Simulation summary

[r²SCAN+rVV10] monoclinic K₂AuAsS₄ in P2₁/m: mean Bader charge on potassium atoms = 0.84 e, mean Bader charge on gold atoms = 0.08 e, mean Bader charge on arsenic atoms = 1.18 e, mean Bader charge on sulfur atoms = -0.74 e
[EAM (force field)] MgZr4Cu in P4/mmm: C44 = 60.65 GPa, ν_VRH = 0.348, longitudinal wave speed c_L in a polycrystal = 4.796 km/s, isotropic aggregate V_S = 2.315 km/s, elastic-constant Debye temperature T_D = 283.2 K
[DFT-HSE06] Zr4AgGa in I422, -2.4% uniaxial strain along [100]: mean atomic volume = 21 Å³ per atom
[DFT-HSE06] monoclinic CaZn₂F₆ in C2/m: electronic dielectric constant = 2.09, index of refraction = 1.45, birefringence Δn = 0.017, electronic zero-frequency reflectivity R(0) = 0.033, α_e = 7.76 Å³ per formula unit
[DFT-r2SCAN] tetragonal LaZn₂Si₂ in P4/mmm: spectral width of the hyperbolic regime = 0.00 eV, mean interband ε″ (800–2500 nm) = 30
[DFT-r2SCAN] monoclinic Ba₃B₁₀O₁₇Br₂ in C2/c: bromine electric field gradient (V_zz) = 8.20 ×10²¹ V/m², EFG asymmetry parameter η at the Br site = 0.96, Br quadrupolar coupling magnitude = 61.2 MHz, max. NQR freq. (Br) = 35.0 MHz
[DFT-r2SCAN] tetragonal Al₂SiSe in I4̄2d: elastic modulus c11 = 96.5 GPa, elastic modulus c12 = 51.8 GPa, elastic modulus c13 = 48.0 GPa, elastic modulus c33 = 103 GPa, elastic modulus c44 = 45.3 GPa, elastic modulus c66 = 48.5 GPa
[DFT-r2SCAN] Pt2Si in I4/mmm: mean atomic volume = 15 Å³ per atom [measured: volume = 15.49 Å³/atom (diffraction)]
[DFT-r2SCAN] orthorhombic Sc₅Rh₆Zn in Immm: maximum ρλ over the transport axes = 21.1 ×10⁻¹⁶ Ω m²
[r²SCAN + spin-orbit coupling] monoclinic Ba₃Si₂As₄ in C2/c (remark: The undoped crystal's own electrons and holes change the coefficient by 10 μV/K or more up to 10¹⁹ per cm³ at 900 K, and the second set's often at heavier doping and lower temperature too. Those values hang on the gap, and on giving electrons and holes the same relaxation time. r2SCAN usually makes a gap too narrow. HSE06 gives these bands a gap of 1.32 eV): intrinsic electrical conductivity divided by the relaxation time at 600 K = 0.00054 ×10¹⁸ per Ω m s, intrinsic electrical conductivity divided by the relaxation time at 900 K = 0.026 ×10¹⁸ per Ω m s
[DFT-HSE06] trigonal LaCuCdAs₂ in P3m1: wavenumber of the lowest-lying optical phonon at the Brillouin zone centre (negative if imaginary) = 59.28 cm-1
[r²SCAN+U] monoclinic Ag₃CoF₆ in P2₁/c: mean atomic volume = 14 Å³ per atom